Computed values

DFT (PBEsol) gives NiTi2S4 (C2/m) (at 2 GPa) a lattice constant a of 12.41 Å, a lattice constant b of 3.324 Å, a lattice constant c of 5.726 Å, a density of 4.468 g/cm³, a mean distance to the nearest neighbour of 2.328 Å and a mean distance from the Ni site to its 6 nearest neighbours of 2.314 Å. SevenNet-l3i5 (machine-learned potential) gives NbVInC (P-3m1) a formation energy of -0.4 eV/atom. HSE06 hybrid DFT predicts that Ba2LiAuO4 (P4/mmm) has an electron effective mass of 0.38 m_e. r2SCAN+rVV10 and r2SCAN gives ZnGaAlTe3Se (P1) (remark: signs depend on the cell's orientation) a piezoelectric stress coefficient (e11) of -0.01 C/m², a piezoelectric stress coefficient (e12) of 0.01 C/m², a piezoelectric stress coefficient (e13) of 0.01 C/m², a piezoelectric stress coefficient (e14) of -0.05 C/m², a piezoelectric stress coefficient (e15) of -0.05 C/m² and a piezoelectric stress coefficient (e16) of 0.00 C/m². r2SCAN with spin–orbit coupling gives Ni2MnIn (I4/mmm) a spin magnetisation of 1.05 T. When Ni2MnIn (Fm-3m) is measured, the saturation moment per atom is 1.028 μB (5 K, SQUID magnetometry). r2SCAN with spin–orbit coupling gives C24H24MnN2O8 (P-1) a spin magnetisation of 0.11 T. r2SCAN+rVV10 predicts that Cs2Hg2UTe4 (P2/m) has a hole mass (along b) of 0.47 m_e and a hole mass (at 5° from c) of 30 m_e. r2SCAN meta-GGA gives BaAg6Sn4 (P-6m2) a width of hyperbolic range of 0.00 eV and a mean interband ε2 from 800 to 2500 nm of 52. r2SCAN meta-GGA predicts that Y2NpS3 (I4/mmm) has a shear modulus of 51 GPa and a Young's modulus of 129 GPa. r2SCAN with spin–orbit coupling gives holes in α-Bi2O3 (P21/c) a Seebeck coefficient at 600 K (doping 1e+18 per cm³) of 694 μV/K, a Seebeck coefficient at 600 K (doping 1e+19 per cm³) of 496 μV/K, a Seebeck coefficient at 600 K (doping 1e+20 per cm³) of 303 μV/K and a Seebeck coefficient at 600 K (doping 1e+21 per cm³) of 140 μV/K. r2SCAN meta-GGA predicts that zinc gallium selenide (Fd-3m) has a theoretical band gap of 0.9 eV. Experimentally, ZnGa2Se4 (phase not stated) has a band gap of 2.2 eV (298 K, approximate). r2SCAN meta-GGA gives TiCuSi2 (P4/nmm) a mean Bader charge (Ti) of 1.31 e, a mean Bader charge (Cu) of -0.27 e and a mean Bader charge (Si) of -0.52 e. r2SCAN with spin–orbit coupling gives Rb2Se3 (Cmc21) (remark: The undoped crystal's own electrons and holes change the coefficient by 10 μV/K or more up to 10¹⁹ per cm³ at 900 K, and the second set's often at heavier doping and lower temperature too. Those values, of which some even have their sign reversed, hang on the gap, and on giving electrons and holes the same relaxation time. r2SCAN usually makes a gap too narrow. HSE06 gives these bands a gap of 1.55 eV) a undoped Seebeck coefficient (600 K) of -678 μV/K and a undoped Seebeck coefficient (900 K) of -512 μV/K. r2SCAN meta-GGA gives Ti2Co2Pt (P4/mbm) an elastic constant (C11) of 304 GPa, an elastic constant (C12) of 154 GPa, an elastic constant (C13) of 132 GPa, an elastic constant (C33) of 270 GPa, an elastic constant (C44) of 81.2 GPa and an elastic constant (C66) of 96.4 GPa. r2SCAN+rVV10 predicts that Pm-3m barium zirconate (110) grown on P212121 barium metasilicate (001) has a work of separation of 0.780 J/m², a shortest distance across of 2.27 Å and an interface dipole of 1.33 eV. HSE06 hybrid DFT predicts that V2CrIr9 (P4/mmm) has a density of states within about 0.4 eV of the Fermi level of 0.470 states/eV per atom, a spin polarisation near the Fermi level of 35.72 % and a largest spin moment on one atom of 2.965 μB. r2SCAN+rVV10 gives V(SH)S (P21/m) a hole density of states mass of 4.2 m_e, an effective density of valence states at 300 K of 2.1e+20 per cm³ and a distance to the next valence band of its spin of 0.28 eV. N12-SX predicts that a (11-20) slab of MgCd2Se3 (P-3m1) (thickness t = 7.9 Å) has a theoretical band gap of 1.2 eV. HSE06 hybrid DFT gives La2TiO5 (Pnma) a theoretical band gap of 5.1 eV. DFT (PBEsol) gives Ba4Tl3InBi3As (Cm) a mean distance from As to its 6 nearest neighbours of 3.121 Å and a mean distance from Bi to its 6 nearest neighbours of 3.273 Å. HSE06 hybrid DFT gives CuGaTeS (Cc) (+1% (001) biaxial strain) a lattice constant a of 8.156 Å, a lattice constant b of 8.159 Å, a lattice constant c of 6.820 Å, a density of 5.263 g/cm³, a mean distance to the nearest neighbour of 2.399 Å and a shortest distance from Cu to its first shell of neighbours of 2.333 Å. PBEsol+DMFT predicts that the point defect Si(C) (next to 6 Cr) in TaCrGaC (P-3m1) (1 in every 8 substituted) (remark: doubtful: the result may owe much to the strain of another method's geometry) has a largest lasting moment of a d shell in the paramagnet of 0.953 μB and a largest instantaneous moment of a d shell of 2.236 μB. r2SCAN meta-GGA predicts that diiron nitride (P-1) has a volume of 10 Å³/atom. In the lab, Fe2N (P-31m) shows a volume of 9.75 Å³/atom (diffraction). r2SCAN+rVV10 predicts that C9H11NO4S (P21) has an electron mass (along b) of 1.3 m_e, an electron mass (at 19° from a) of 22 m_e and an electron mass (at 19° from the normal to the ab plane) of 29 m_e.